formula; symmetry; case; theory; remark; result; experiment
ordered CoAs0.5P0.5; Pmc21, No. 26; -; DFT-r2SCAN; -; magnetic moment 0.2 μ_B/atom; -
yttrium indium selenide (YInSe3); P3m1, No. 156; -; r2SCAN+rVV10; -; "strain ε of the layer when freed from the bulk -0.2 %; stacking period per layer in the parent crystal 9.66 angstrom; minimum interatomic separation between neighbouring layers 3.77 angstrom"; -
NiIrB; F-43m; -; DFT-r2SCAN; -; cell volume per atom 11 Å³ per atom; -
thulium copper sulfide (TmCuS2); Pnma, No. 62; -; DFT-r2SCAN; -; "elastic constant C11 119 GPa; elastic constant C12 49.6 GPa; elastic constant C13 63.1 GPa; elastic constant C22 142 GPa; elastic constant C23 51.7 GPa; elastic constant C33 144 GPa"; -
gold indium antimonide (Au2InSb); R-3m, No. 166; -; DFT-r2SCAN; -; mean imaginary dielectric constant ε₂ due to interband transitions at wavelengths of 800 to 2500 nm 48; -
cesium americium chloride (Cs3Am2Cl8); P-1, No. 2; -; r2SCAN+rVV10; -; magnetic moment 1.0 μ_B/atom; -
α-P4S4; -; -; r2SCAN+rVV10; -; elastic constant C46 -0.8 GPa; -
Cc BiScO3(010) on Fddd Ag2SeO4(011); -; -; r2SCAN+rVV10; -; shortest distance across the interface 2.14 angstrom; -
SrMnO3; Pm-3m; -; r2SCAN+U; -; energy separation to the next valence band of the same spin 0.00 eV; -
C2H8INS; P21/c, No. 14; -; DFT-HSE06; -; "calculated E_g (direct) 5.12 eV; calculated band gap with SOC 4.94 eV; calculated direct gap E_g,dir with spin-orbit coupling included 4.94 eV"; -
Cu2 Mg1 S1 Se3 Si1; Cm, No. 8; substitutional fluorine impurity at the sulfur site, at the defect's most favorable μ limit; r2SCAN with HSE06 band edges; -; "defect formation energy ΔH_D,q (q = +1, E_F = E_V) 1.11 eV; defect formation energy ΔH_D,q (q = -1, E_F = E_V) 3.72 eV"; -
Cu2ZnSiS4; Pmn21; (010) surface, ending in Cu2S2 over SiS, from the bulk band edges; DFT-HSE06; -; surface electron affinity χ 3.1 eV; -
LaSF; P4/nmm; (100) surface, ending in LaSF over LaSF, from the bulk band edges; DFT-r2SCAN; -; surface electron affinity χ 3.8 eV; -
hafnium nitride (Hf2N); P-3m1, No. 164; -; DFT-r2SCAN; -; cell volume per atom 16 Å³ per atom; -
Pt3Zn deposited on AlGaN2(0001); -; -; DFT-r2SCAN; -; interfacial energy γ 0.93 J m-2; -
Cu(001) coating on zircon-type HfSiO4(101); -; -; r2SCAN+rVV10; -; interface spacing 2.17 angstrom; -
Mo1 O5 P1; P4/n, No. 85; -; r2SCAN+U+rVV10; One compound that might be among its lowest competing phases, Mo2O(PO4)(P2O7) (from the Materials Project, space group Pbcm, with 68 atoms in its primitive cell), went uncalculated, so the energy above the hull may be too low; formation energy relative to the convex hull 0.0 meV atom⁻¹; -
Ni2Rh; Immm; -; DFT-r2SCAN; -; "interband ε_2 at 3 eV 13; interband ε_2 at 5 eV 4.7"; -
ordered BeTe0.75Se0.25; P-4m2, No. 115; selenium self-interstitial, at the defect's most favorable μ limit; r2SCAN with HSE06 band edges; further charges may be stable; "defect formation energy ΔH_D,q (q = +2, E_F = E_V) 3.57 eV; defect formation energy ΔH_D,q (q = +1, E_F = E_V) 3.14 eV; defect formation energy ΔH_D,q (q = 0, E_F = E_V) 2.95 eV; defect formation energy ΔH_D,q (q = -1, E_F = E_V) 5.44 eV; defect formation energy ΔH_D,q (q = -2, E_F = E_V) 7.80 eV"; -
rubidium gadolinium copper sulfide (Rb2Gd4Cu4S9); C2/m, No. 12; (001) slab, outermost layer RbCuS, subsurface S and, on the other side, outermost layer S, subsurface Gd; DFT-r2SCAN; -; "mean surface excess energy per unit area 0.46 J m-2; mean surface stress (f_xx + f_yy)/2 (tension positive) 0.1 N/m"; -
ordered Si0.5Ge0.5; P4322, No. 95; +2.4% axial strain in the [001] direction; PET-OMAD-S (machine-learned potential); -; "strain energy 3.454 meV atom⁻¹; longitudinal stress in uniaxial tension (+) or compression (−) 2.209 GPa"; -
Co2NiPdN; P4/mmm; -; DFT-r2SCAN; -; "Bader partial charge averaged over Co sites 0.70 e; Bader partial charge averaged over Ni sites 0.47 e; Bader partial charge averaged over Pd sites -0.49 e; Bader partial charge averaged over N sites -1.37 e"; -
filled skutterudite LaFe4Sb12; -; -; DFT-r2SCAN; -; "shear modulus G 62.8 GPa; Young's modulus 146 GPa; Poisson ratio 0.16; calculated density 7.84 g/cm3; bulk modulus 72.4 GPa; universal elastic anisotropy index 0.25"; shear modulus 57 GPa (skutterudite, 298 K, 99% dense), Young's modulus 141 GPa (ultrasound and nanoindentation), Poisson's ratio 0.23 (skutterudite, 298 K, 99% dense), bulk modulus 89 GPa (skutterudite, 298 K, 99% dense)
Cs3RbCu2As2; Pm; -; DFT (LDA); -; calculated bandgap energy 0.7 eV; -
Ca-Mg-Au compound Ca2Mg12Au7; P-6, No. 174; -; DFT-r2SCAN; -; ρλ along the worst axis 19.8 ×10⁻¹⁶ Ω m²; -
Fe2Co3Ir4; C2/m; -; DFT-r2SCAN; -; g(E_F) 0.84 per eV per atom; -
Ca-Au-Sn compound Ca3Au4Sn2; C2/m, No. 12; -; DFT-r2SCAN; -; "shear modulus G 25.6 GPa; Young's modulus 67.8 GPa; Poisson ratio 0.32; calculated density 8.94 g/cm3; bulk modulus 57.7 GPa; universal elastic anisotropy index 0.67"; -
Ti2MoN3; Immm; at 12 GPa; LAK; -; mean density of states in a window of roughly ±0.2 eV centred on E_F 0.390 states/eV per atom; -
C2 Si1 W1; Pmc21, No. 26; using the TiSiC2 cell parameters; DFT-PBEsol; doubtful: it relaxed to a cell whose proportions differ from the given one's by over 8%; mean density of states in a window of roughly ±0.2 eV centred on E_F 0.299 states/eV per atom; -
ordered Sn0.125Ge0.25Si0.625; P-42m, No. 111; -1% axial strain in the [001] direction; DFT-PBEsol; doubtful: the gap is so narrow that the bands may be crossed or inverted; calculated E_g^dir 0.058 eV; -
Ge1 Se6 Sn4; Cc, No. 9; -; r2SCAN+rVV10; -; "formation energy relative to the convex hull 110 meV atom⁻¹; atomization energy per atom 3.42 eV/atom; calculated density 5.05 g/cm3; E_form (SOC) -0.313 eV/atom"; -
Y2ScPt6Pd3; C2/m; +1.5% biaxial strain in the (010) plane, other dimensions held; DFT-HSE06; -; calculated bandgap energy 0.0 eV; -